Task: estimate the HSEsol result for an isolated sheet of tin diselenide.
Answer: theoretical band gap 1.4 eV

Q: What does PBE0@PBE give for trigonal CaCd2P2 in P-3m1 (-1.2% biaxial strain in the (0001) plane)?
A: The theoretical band gap is 2.4 eV.
As measured, unstrained CaCd2P2 (P-3m1) has a band gap of 1.58 eV (powder, photoluminescence).

Q: What does PW91 give for delta-AuSn in P63/mmc (at 6 GPa)?
A: The theoretical band gap is 0.0 eV.
In the lab, AuSn (B8_1, P63/mmc) at ambient pressure shows a band gap of 0 eV (a metal, no gap).

Q: What does DFT-HSE06 give for Li2PbSiO4 in Pmn21?
A: The theoretical band gap is 4.6 eV.